Simulation summary

| Formula | Space group | Theory | Result | experiment |
|---|---|---|---|---|
| orthorhombic Hg3 Se4 Tl2 | C222, no. 21 | r²SCAN+rVV10 | average volume per atom 28.1 A^3/atom | Hg3 Se4 Tl2 (C2/c): volume 27.26 Å³/atom (293 K, diffraction) |
| Bi4Te3Se3 | R-3m | r²SCAN+rVV10 | E_f -0.34 eV atom⁻¹ | - |
| Gd2MgNi2 | P4/mbm | r2SCAN meta-GGA | mass density 7.40 g/cm3; D(EF) 0.72 per eV per atom | - |
| tetragonal B2 Be2 C1 Sc1 | I4/mmm, no. 139 | r2SCAN meta-GGA | average volume per atom 9.4 A^3/atom | - |